compound  symmetry  case  functional  remark  result  experiment
ZrTe3 (zirconium tritelluride)  No. 11  -  r2SCAN+D4  -  calculated electronic band gap 0.00 eV  band gap 0 eV (monoclinic, a metal, no gap)
InTaTi2  No. 123  -  isotropic Eliashberg theory in PBEsol  -  superconducting critical temperature Tc from the isotropic Eliashberg equations 1.6 K  -
ordered Sn0.5Si0.5C(11-20) surface  No. 156  slab thickness = 8.4 Å  PBE+D3(BJ)  -  calculated electronic band gap 0.33 eV  -
AgInTe2  I-42d  -  DFT-PBEsol  without LO-TO splitting  highest Γ-point phonon frequency 165 cm⁻¹  highest zone-centre phonon 168 cm⁻¹ (far-infrared reflectivity)
AlBe2CuTe4  No. 82  -  r2SCAN+rVV10  -  net magnetic moment μ 0.00 μB per atom  -
CrNd2N2S  No. 59  -  r2SCAN linear response, Monte Carlo  -  T_N (linear response) 441 K  -
O3-RhNaO2  -  -  r2SCAN+rVV10  -  mass per unit volume 6.18 g cm⁻³; E_compound − E_competing phases -83 meV/atom; cohesive energy per atom 4.55 eV/atom  -
AlB2-type yttrium disilicide  -  -  DFT (LDA)  -  minimum optical phonon frequency ω_min at the Γ point (imaginary modes negative) 133.8 cm⁻¹  -